First-principles data

Calculations on ScZn2Al intermetallic in Amm2 with r²SCAN yield an electron occupation of the 3d subshell per scandium atom of 2.3, a centre of gravity of the occupied Sc 3d states with respect to the Fermi energy of -1.75 eV, an electron occupation of the 3d subshell per zinc atom of 9.9, a centre of gravity of the occupied Zn 3d states with respect to the Fermi energy of -7.54 eV, an electron occupation of the 3p subshell per aluminum atom of 2.9 and a centre of gravity of the occupied Al 3p states with respect to the Fermi energy of -3.31 eV.

With r²SCAN+rVV10, we obtain for TiReSeTe3 in P3m1 (remark: doubtful) a net magnetization of 0.1 μB per atom.

Calculations on K2NiO2 in I4/mmm with derived from the RPA on the spins' coupling (on r²SCAN+U's orbitals) yield a ΔE_RPA = E(FM) − E(lowest antiparallel order) of 7 meV per magnetic atom.

Calculations on Cr3C2 in R-3c with r²SCAN yield a d ln M/d ln V of 2.72 and a bulk modulus B of 193 GPa. Measurements on Cr3C2 (Pnma) find a bulk modulus of 319 GPa (polycrystal, ultrasonic interferometry).

With r²SCAN, we obtain for MgNi3In2 in Cmmm a Drude plasma energy ħΩ_p of 5.79 eV, an rms band velocity at the Fermi level of 6.16 ×10⁵ m/s, a product of electrical resistivity ρ and carrier mean free path λ of 9.30 ×10⁻¹⁶ Ω m², a lowest plasma frequency ω_p of 5.57 eV, a ħω_p (max) of 5.98 eV and a figure of merit ρλ along the optimal transport axis of 9.01 ×10⁻¹⁶ Ω m².

Calculations on TiVZn4 in P4/mmm with HSE06 yield a minimum optical phonon frequency ω_min at the Γ point (imaginary modes negative) of 97.25 cm-1.

With r²SCAN+rVV10, we obtain for Pnma Co2Si(100) on R-3m YOF(01-12) (remark: this method failed a lab check: work of separation) a work of separation W_sep of 1.92 J m⁻².

Calculations on C1 Fe3 Ge1 in C2/c with r²SCAN yield an elastic constant C44 of 46.6 GPa, an elastic constant C55 of 70.4 GPa, an elastic constant C66 of 71.3 GPa, an elastic constant C15 of 27.9 GPa, an elastic constant C25 of -10.9 GPa and an elastic constant C35 of 3.9 GPa.

Calculations on selenium incorporated on the sulfur sublattice (Se_S) (next to 2 Nb and 1 W) in a sheet of niobium tungsten tin sulfide (NbWSnS6) (site fraction 1/30) with PBEsol yield a vacuum work function of 5.8 eV.

With r²SCAN+rVV10 shifted to the HSE06 gap, we obtain for C8H5NOS2 in Pna21 a zero-frequency electronic refractive index of 1.98, an ε_∞ of 3.90, a n at 589 nm of 2.07, a long-wavelength birefringence of 0.147, an optical birefringence at 589 nm of 0.137 and an Abbe no. of 12.

With r²SCAN+rVV10 shifted to the HSE06 gap, we obtain for Ag1 Br4 H2 Rb1 in I222 a RI at 589 nm (along a) of 1.97, a RI at 589 nm (along b) of 1.87 and a refractive index along the c axis at 589 nm of 1.74.

With r²SCAN, we obtain for B2 Ni8 Pt1 Si4 in I-42m a worst-axis ρ_0λ of 48.2 ×10⁻¹⁶ Ω m².

With mTASK, we obtain for CsNaBr2 in P4/nmm (+1.5% biaxial strain in the (001) plane, other dimensions held) a conduction-band effective mass of 0.43 m0.

With r²SCAN+rVV10, we obtain for amorphous In61Si28Sn11 oxide (remark: a learned potential made the glass) an optical relative permittivity ε_opt of 3.67 and a static dielectric constant of 12.6.

With r²SCAN, we obtain for NbWFe4 in F-43m a magnitude of the W spin magnetic moment with spin-orbit coupling of 0.19 μB, a magnitude of the Fe spin magnetic moment with spin-orbit coupling of 2.52 μB and a net spin moment μ_S from a spin-orbit calculation of 9.73 μB per formula unit.

Calculations on MgRhPtGa in F-43m with r²SCAN yield an electron occupation of the 4d subshell per rhodium atom of 8.6, a centre of gravity of the occupied Rh 4d states with respect to the Fermi energy of -2.85 eV, an electron occupation of the 5d subshell per platinum atom of 9.2, a centre of gravity of the occupied Pt 5d states with respect to the Fermi energy of -4.23 eV, an electron occupation of the 4s subshell per gallium atom of 1.2 and a centre of gravity of the occupied Ga 4s states with respect to the Fermi energy of -7.98 eV.

With r²SCAN, we obtain for W6Mo3Cr intermetallic in P21/m a Fermi-level density of states of 0.47 per eV per atom.

Calculations on As1 Ga4 In1 Sb4 in R3m with PBEsol yield a formation energy of -0.1 eV atom⁻¹.

With r²SCAN+rVV10 with HSE06 band edges, we obtain for a hexagonal Hf(10-10) contact on tetragonal Bi2MgO6(100) (remark: this method failed a lab check: a barrier's change between two metals on one substrate) an E_c − E_F at the interface of -1.35 eV and an E_F − E_v at the interface of 2.42 eV.

Calculations on Li3Fe2IrAs3 in Pmmn (double counting: fixed, bands: r2scan, kelvin: 600) with r²SCAN+DMFT at 600 K with a fixed double counting yield a magnetic-ion character at the poorer band edge in DMFT, set to 0 if gapless or if a wide band determines the gap of 0.00 %.

With r²SCAN+rVV10 shifted to the HSE06 gap, we obtain for spinel Rb2Hg(CN)4 a direct absorption onset at α = 10 μm⁻¹ of 7.49 eV, a direct absorption coefficient at 589 nm of 0.00 per μm and a limiting efficiency of a 0.5-micrometre-thick solar cell based on the direct absorption spectrum of 0.0 %.

With r²SCAN, we obtain for palladium gold telluride (Pd8Au2Te) in C2/m a Pd 4d partial density of states at the Fermi level per eV per Pd atom of 0.52, an Au 5d partial density of states at the Fermi level per eV per Au atom of 0.16, a Te 5s partial density of states at the Fermi level per eV per Te atom of 0.10 and a Te 5p partial density of states at the Fermi level per eV per Te atom of 0.49.

Calculations on Ca1 Cu2 Se4 Si1 in I-42m with r²SCAN+D4 yield a cell volume per atom of 23 Å³ per atom.

Calculations on K2MnTe2 in Ibam with r²SCAN+rVV10 yield a conduction-band effective mass of 5.80 m0.

Calculations on C18H14N4 in P-1 with r²SCAN+rVV10 yield a distance to the convex hull of 281 meV atom⁻¹, an E_coh of 5.19 eV atom⁻¹ and a ρ_calc of 1.47 g/cc.

With r²SCAN, we obtain for Ba1 Cl1 O3 V1 in Pnma (T = 600 K) a median phonon group velocity (heat-carrying modes, κ_max direction) of 3.6 km/s and a median lifetime of heat-carrying phonons along the direction of highest thermal conductivity of 0.36 ps.

Calculations on manganese zirconium nitride (MnZr2N3) in Immm with r²SCAN yield a worst-axis ρ_0λ of 65.7 ×10⁻¹⁶ Ω m².

With r²SCAN, we obtain for Al3 As4 Ga5 Sb4 in Amm2 a minimum optical phonon frequency ω_min at the Γ point (imaginary modes negative) of 52.56 cm-1.

With HSE06, we obtain for HfTiZnGa intermetallic in I-4m2 a minimum optical phonon frequency ω_min at the Γ point (imaginary modes negative) of 158.1 cm-1.

With r²SCAN and r²SCAN+rVV10, we obtain for CaGa2Se4 in Cccm an ε_∞ of 6.34, an ε_0 − ε_∞ of 5.33, a refractive index n of 2.52, a n_max − n_min of 0.335, a reflectance in the transparent region below the gap of 0.186 and an electronic polarizability of 26.7 Å³ per formula unit.

Calculations on cadmium zinc selenide (CdZnSe2) in P3m1 (T = 300 K) with r²SCAN+rVV10 yield a κ_L along a of 5.4 W m⁻¹ K⁻¹, a b-axis lattice thermal conductivity of 5.4 W m⁻¹ K⁻¹ and a phonon thermal conductivity parallel to c of 5.1 W m⁻¹ K⁻¹.

Calculations on barium lanthanum vanadium oxide (Ba2LaVO6) in Fm-3m with r²SCAN yield an electron occupation of the 3d subshell per vanadium atom of 2.8, a V 3d-band center vs. VBM (occupied states) of -3.32 eV, an electron occupation of the 2p subshell per oxygen atom of 5.0 and an O 2p-band center vs. VBM (occupied states) of -1.75 eV.